{"formula": "rhombohedral Sc2SiGeS6", "sg": "No. 146", "case": "using the Sc2SiGeSe6 cell parameters", "xc": "DD-RSH-CAM", "theoretical band gap [eV]": 2.66}
{"formula": "Pb2TeSe", "sg": "P4/mmm", "case": "on the lattice of Ba2TeSe", "xc": "HSE", "theoretical band gap [eV]": 0.00, "observed": "unstrained PbSe0.5Te0.5 (alloy, Fm-3m): band gap 0.3 eV (300 K, optical gap)"}
{"formula": "orthorhombic TaK3Po2Se2", "sg": "No. 42", "xc": "HSE", "theoretical band gap [eV]": 1.93}
{"formula": "trigonal V2ScSr3O9", "sg": "No. 164", "xc": "HSE", "theoretical band gap [eV]": 0.82}